{"formula": "pyrite-type silicon diarsenide", "sg": "Pa-3", "observed": "a = 6.023 Å (diffraction)", "xc": "DFT (LDA)", "unit cell dimension a [angstrom]": 5.986}
{"formula": "La3Y9Sc7Ga12SbO48", "sg": "R3", "xc": "DFT-r2SCAN", "density ρ [g cm⁻³]": 5.38, "E_hull (compound itself excluded from the hull) [meV per atom]": 28, "cohesive energy (E_coh) [eV per atom]": 6.27}
{"formula": "MgSc2Zn3", "sg": "P4/mmm", "xc": "DFT-r2SCAN", "resistivity × MFP, worst axis [×10⁻¹⁶ Ω m²]": 15.4}
{"formula": "La3N3Pt2Si2", "sg": "I4/mmm", "xc": "DFT-r2SCAN", "enthalpy of formation [eV per atom]": -1.4}